Computed values

| crystal | symmetry | case | experiment | method | remark | result |
|---|---|---|---|---|---|---|
| PtNi2Cu3Al6 | P4mm | palladium substituting for nickel (site 1 of 2), 1 of 8 replaced | - | r²SCAN | - | density of states within about 0.4 eV of the Fermi level 0.244 states/eV per atom |
| SrSn3Te4 | P4/mmm | - | - | r2SCAN+SOC | The undoped crystal's own electrons and holes change the coefficient by 10 μV/K or more up to 10¹⁸ per cm³ at 600 K and up to 10¹⁹ at 900 K, and the second set's often at heavier doping and lower temperature too. Those values hang on the gap, and on giving electrons and holes the same relaxation time. r2SCAN usually makes a gap too narrow. HSE06 gives these bands a gap of 0.29 eV | undoped conductivity over relaxation time (a, 300 K) 0.048 ×10¹⁸ per Ω m s; undoped conductivity over relaxation time (a, 600 K) 0.66 ×10¹⁸ per Ω m s; undoped conductivity over relaxation time (a, 900 K) 2.7 ×10¹⁸ per Ω m s; undoped conductivity over relaxation time (c, 300 K) 0.040 ×10¹⁸ per Ω m s; undoped conductivity over relaxation time (c, 600 K) 0.39 ×10¹⁸ per Ω m s; undoped conductivity over relaxation time (c, 900 K) 1.2 ×10¹⁸ per Ω m s |
| CsTaB2O6 | Pmn2_1 | interstitial hydrogen atom, at the chemical potential limit most favorable to the defect | - | r2SCAN with HSE06 band edges | - | formation energy with Fermi level at valence band top (charge +1) -2.53 eV; formation energy with Fermi level at valence band top (charge -1) 5.17 eV |
| BaMnS2O8 | R-3 | neutral Cu interstitial, 36-atom cell | - | HSE06 | - | theoretical widest gap near the Fermi level 2.934 eV; theoretical gap between filled and empty levels 1.605 eV; net spin moment of the cell 14 μB; largest spin moment on one atom 4.460 μB |
| Li3MnV(PO4)3 | P-1 | - | - | r2SCAN+U | - | electrons per atom (filled shells, Mn 3d) 5.2; band centre from the valence band top (filled shells, Mn 3d) -2.02 eV; electrons per atom (filled shells, V 3d) 2.9; band centre from the valence band top (filled shells, V 3d) -3.94 eV; electrons per atom (filled shells, P 3p) 1.0; band centre from the valence band top (filled shells, P 3p) -6.30 eV |
| NiWF6 | R-3 | - | - | SevenNet-l3i5 (machine-learned potential) | without LO-TO splitting | highest zone-center phonon 627 cm-1 |
| SrVZnF6 | P312 | neutral interstitial vanadium, 27-atom supercell, referenced to the pure elements | - | BLYP | doubtful: it includes the strain energy of another functional's geometry | formation energy 2.56 eV |
| C6H18Si2S | C2/c | - | volume = 10.43 Å³/atom (100 K, diffraction) | HSE06+D3 | - | volume 10.1 Å³/atom |
| CsBaB3O6 | P321 | oxygen vacancy, 6g site at (0.09, 0.5, 0.7), under growth conditions most favorable to the defect | - | r2SCAN with HSE06 band edges | further charges may be stable | formation energy with Fermi level in mid gap 2.06 eV |
| HfZr3Nb8 | R3m | Zr 3d, reference: zirconium, in space group 194 | - | r²SCAN | - | binding energy from the Fermi level 178.49 eV; binding energy shift -0.31 eV; initial state part of the shift -0.37 eV; screening part of the shift 0.06 eV |
| PdPt2Te4 | C2/m | - | - | r²SCAN | - | width of hyperbolic range 0.00 eV; mean interband ε2 from 800 to 2500 nm 44 |
| trigonal HfS2(0001) deposited on rhombohedral B6As(0001) | - | - | - | r2SCAN+rVV10 | - | work of separation 1.21 J/m²; shortest distance across 1.91 Å; interface dipole 1.30 eV |
| GaAs0.625P0.375/In0.1875Al0.3125Ga0.5As0.8125Sb0.1875 on GaAs(001) | - | - | - | HSE06+SOC | - | electron barrier from the first layer into the second -0.0317 eV; hole barrier from the first layer into the second -0.356 eV; theoretical first layer's gap 1.62 eV; theoretical second layer's gap 1.23 eV |
| CuC10N2H8Cl4 | P-1 | - | - | r2SCAN+rVV10 | - | gap slope with pressure -4.5 meV/GPa; theoretical gap slope with log volume 0.06 eV; theoretical least direct gap slope with log volume 0.10 eV; hydrostatic bulk modulus 12.5 GPa |
| barium tetragermanate-type BaSi4O9 | P321 | - | - | HSE06 | - | theoretical band gap 6.45 eV |
| potassium sulfite | P-3m1 | - | - | r²SCAN | - | isochoric specific heat at 298 K 0.739 J/(g K) |
| MgSnGeO5 | C2/c | - | - | SevenNet-l3i5 (machine-learned potential) | - | lowest optical phonon at the zone centre (negative if imaginary) -103.0 cm⁻¹ |
| Ta2W3Ti4 | P-3m1 | - | - | MACE-MPA-0 (machine-learned potential) | - | volume 16.6 Å³/atom |
| potassium calcium fluoride | Pnma | - | - | r²SCAN | - | rms displacement along one axis at 0 K (K) 0.065 Å; rms displacement along one axis at 0 K (Ca) 0.048 Å; rms displacement along one axis at 0 K (F) 0.075 Å |
| Fe6OF11 | P1 | - | - | HSE06 | - | sizes of the largest moments within atomic spheres (Fe) 3.87 μB; sizes of the largest moments within atomic spheres (O) 0.24 μB |
| SrRuOsO6 | P312 | - | - | r²SCAN | - | magnetic moment 0.00 μB/atom |
| CsTiO6Cl | P312 | - | - | MACE-MPA-0 (machine-learned potential) | - | lowest optical phonon at the zone centre (negative if imaginary) -411.8 cm⁻¹ |
| Ba2MgSeO6 | Fm-3m | - | - | r²SCAN | - | nearest neighbours (Se–O) 1.83 Å; nearest neighbours (Mg–O) 2.15 Å; nearest neighbours (Ba–O) 2.82 Å |
| Ca3UN4 | I4/mmm | - | - | TASK | - | theoretical excess of the least direct gap over the band gap in TASK 0.05 eV |
| BaFe4O7 | P6_3/m | - | - | r2SCAN+U shifted to the HSE06 gap | - | refractive index at long wavelengths 2.09; electronic permittivity 4.38; refractive index at 589 nm 2.18; birefringence at long wavelengths 0.033; birefringence at 589 nm 0.047; Abbe number 16 |
| Sr2BiFeO6 | I4/m | - | - | r2SCAN+U | - | volume 13.2 Å³/atom |
| Mg2ScTaO6 | R3 | - | - | r²SCAN | - | rms displacement along one axis at 298 K (Mg) 0.073 Å; rms displacement along one axis at 298 K (Sc) 0.063 Å; rms displacement along one axis at 298 K (Ta) 0.054 Å; rms displacement along one axis at 298 K (O) 0.071 Å |
| KSrUCl6 | P-31c | - | - | r2SCAN+U | - | magnetisation 0.11 T |
| Be2Ga2Al4O11 | C2/c | - | - | GGA-PBEsol | - | bulk modulus 185 GPa |
| Zn2Sn3O8 | P6_3mc | - | - | r²SCAN | - | gap slope with pressure 31.2 meV/GPa; theoretical gap slope with log volume -4.06 eV; theoretical least direct gap slope with log volume -4.02 eV; hydrostatic bulk modulus 130 GPa |
| KBa2PCl2 | P6_3mc | - | - | r2SCAN+rVV10 | - | magnetic moment 0.00 μB/atom |
| HfTiSSe3 | Pm | applied [010]–[100] shear of +1.5% | - | HSE06+D3(BJ) | - | theoretical band gap 0.51 eV |